First-principles data

DFT-r2SCAN gives a random mixed crystal of FePt1−xPdx (x = 0.5) (P4/mmm) a mean Fe–Pt NN distance of 2.67 angstrom, a mean Fe–Pd NN distance of 2.69 angstrom, a mean separation between nearest-neighbor platinum atoms of 2.74 angstrom, a mean Pt–Pd NN distance of 2.73 angstrom and a mean separation between nearest-neighbor palladium atoms of 2.73 angstrom.
PET-OMat-S (machine-learned potential) predicts that the neutral point defect Pd_{i} in ErPd3S4 (erbium palladium sulfide) (Pm-3n) (32-atom cell, μi = μi(pure element)) has a formation energy of 1.50 eV.
r²SCAN+rVV10 predicts that CsCmS4 (P4/nbm) has a ΔE_hull of 9 meV per atom, an energy of cohesion of 4.28 eV atom⁻¹, a crystal density of 5.42 g/cm^3, a net magnetisation of 0.00 μB per formula unit and a ΔHf (incl. SOC) of -1.399 eV atom⁻¹.
DFT-r2SCAN gives ScCo2In (Pmma) (remark: the magnetic order is undecided) a total magnetic moment per atom of 0.00 μ_B/atom.
r²SCAN+rVV10 with HSE06 band edges gives Fd-3m Si(100) on Pbca PdSe2(001) a hole barrier from Si into PdSe2 of -0.11 eV.
DFT-r2SCAN gives Sc2MgAu intermetallic (P4/mmm) a volume per atom of 20.3 Å³ per atom.
DD-RSH-CAM gives the point defect S_{i} in NaCl-type SrS a (+1/+2) charge transition level above the VBM of 0.52 eV, a (+1/+2) charge transition level below the CBM of 3.75 eV, a (0/+1) charge transition level above the VBM of 0.68 eV, a donor ionization energy (0/+1) of 3.59 eV, a (-2/0) charge transition level above the VBM of 3.94 eV and a (-2/0) charge transition level below the CBM of 0.33 eV.
r²SCAN+U gives Ba5Co5O14 (C2) a dE_g/dP of -13.0 meV/GPa, a computed band gap volume deformation potential of 1.40 eV, a computed direct band gap deformation potential ∂Eg,dir/∂ln V of 1.34 eV, a log-log slope of magnetic moment versus volume of 0.77 and a bulk modulus of 108 GPa.
DFT-r2SCAN gives a neutral Cu vacancy in Na2BaCuGaSi3 (Pmn21) a ΔM_tot per vacancy of 0.00 μ_B.
DFT-r2SCAN gives Sr4Pd3Ge (strontium palladium germanide) (Pmm2) a real permittivity ε′ at 633 nm of 1.7 and an imaginary relative permittivity (2nk) at 633 nm of 12.
vdW-DF-cx gives AgBr3 (R-3m) (remark: doubtful: it relaxed to a cell whose proportions differ from the given one's by over 8%; without LO-TO splitting) a highest phonon wavenumber at q = 0 (without LO–TO splitting) of 173 cm-1.
DFT-r2SCAN predicts that BaZrSi3O9 (P-6c2) has a volume per atom of 14.3 Å³ per atom.
r²SCAN+rVV10 gives K3GaBi2 intermetallic (Ibam) a ΔE_hull of 21 meV per atom, an energy of cohesion of 2.25 eV atom⁻¹, a crystal density of 4.24 g/cm^3 and a ΔHf (incl. SOC) of -0.430 eV atom⁻¹.
DFT-HSE06 gives Cs2CePmSe4 (P2/m) (remark: 4f levels left out) a computed direct band gap of 2.73 eV.
DFT-PBEsol gives CuAgO2 (I4122) a bulk modulus K of 142 GPa. Experiment gives CuAgO2 (C2/m) a bulk modulus of 118.2 GPa (high-pressure X-ray powder diffraction to 36 GPa).
vdW-DF-C09 predicts that the neutral point defect H_{i} in Zr5Pb3 intermetallic (P6_3/mcm) (32-atom supercell) has an average DOS within approximately ±0.4 eV of the Fermi level of 0.766 states/eV per atom.
DFT-PBEsol gives TiWN2 (titanium tungsten nitride) (I4_1/amd) an average DOS within approximately ±0.2 eV of the Fermi level of 0.532 states/eV per atom.
vdW-DF3-opt2 predicts that Cd2YPO6 (R-3) has a computed electronic band gap of 1.98 eV.
DFT-r2SCAN predicts that Na2O (sodium oxide) (P6_3/mmc) has a volume per atom of 22.1 Å³ per atom. In the lab, Na2O (Fm-3m) shows a volume of 14.25 Å³/atom (diffraction).
DFT-r2SCAN predicts that IrP2 (iridium phosphide) (P2_1/c) has a frequency of the strongest IR mode of 317 cm-1, an IR intensity of the most intense mode of 550 km/mol, a combined IR intensity of all vibrational modes of 1491 km/mol and a maximum polar LO phonon wavenumber of 484 cm-1.
DFT-HSE06 predicts that the point defect C_{O} in B1 SrO (remark: further charges may be stable) has a (0/+4) charge transition level above the VBM of 2.08 eV, a (0/+4) charge transition level below the CBM of 2.72 eV, an acceptor ionization energy (-1/0) of 3.37 eV, a (-1/0) charge transition level below the CBM of 1.42 eV, a (-2/-1) charge transition level above the VBM of 4.33 eV and a (-2/-1) charge transition level below the CBM of 0.47 eV.
r²SCAN+rVV10 predicts that C12H16GaNO5W (P-1) has a nitrogen electric field gradient (Vzz) of -5.75 ×10²¹ V/m², a η of the EFG at N of 0.02, a modulus of the nitrogen nuclear quadrupole coupling e²Qq/h of 2.84 MHz, a highest nuclear quadrupole resonance frequency of nitrogen of 2.14 MHz, a gallium electric field gradient (Vzz) of -18.0 ×10²¹ V/m² and a η of the EFG at Ga of 0.71.
DFT-HSE06 gives sulvanite Cu3NbS4 (P-43m) a computed direct band gap of 3.11 eV and a computed band gap including spin-orbit coupling of 2.59 eV.
DFT-r2SCAN gives Ti6ZnBi2 intermetallic (P-62m) a computed band gap including spin-orbit coupling of 0.00 eV.